| Element | Electron affinity (eV) |
|---|---|
| Xe | unbound |
| Cs | 0.47 |
| Ba | 0.14 |
| La | 0.56 |
| Ce | 0.60 |
| Pr | 0.11 |
| Nd | 0.097 |
| Eu | 0.12 |
| Gd | 0.21 |
| Tb | 0.13 |